{"compound": "VTlF8", "space_group": "Amm2", "system": "uniaxial strain ε = +2% along [001]", "method": "r²SCAN", "average volume per atom [A^3/atom]": 13.4}
{"compound": "Pu2CaF7", "space_group": "R-3m", "method": "r²SCAN", "average volume per atom [A^3/atom]": 16.1}
{"compound": "ZnSc2O", "space_group": "R3m", "method": "r²SCAN", "average volume per atom [A^3/atom]": 15.4}
{"compound": "Sn2Au2Sr", "space_group": "P2_1/m", "method": "r²SCAN", "average volume per atom [A^3/atom]": 25.2}
{"compound": "CaSiCl", "space_group": "R-3m", "method": "r²SCAN+rVV10", "average volume per atom [A^3/atom]": 24.1}
{"compound": "InZrTi", "space_group": "I4mm", "method": "GGA-PBEsol", "average volume per atom [A^3/atom]": 20.1}
{"compound": "Ni2Co3La8", "space_group": "C2/m", "method": "r²SCAN", "average volume per atom [A^3/atom]": 28.6}
{"compound": "L21 InZrAu2", "method": "r²SCAN", "average volume per atom [A^3/atom]": 19.4, "experiment": "volume 19.05 Å³/atom (diffraction)"}
{"compound": "FrPdO2", "space_group": "Cmcm", "method": "HISS", "average volume per atom [A^3/atom]": 25.0}
{"compound": "purple plague (Al2Au)", "space_group": "Fm-3m", "system": "-2% isotropic strain within the (111) plane", "method": "SCAN", "average volume per atom [A^3/atom]": 17.3, "experiment": "unstrained Al2Au (Fm-3m): volume 18.00 Å³/atom (diffraction)"}
{"compound": "Ti9Hf6KRbC12O6", "space_group": "P-6c2", "method": "r²SCAN", "average volume per atom [A^3/atom]": 12.3}
{"compound": "Al5Rh3La2", "space_group": "Ibam", "method": "r²SCAN", "average volume per atom [A^3/atom]": 19.1}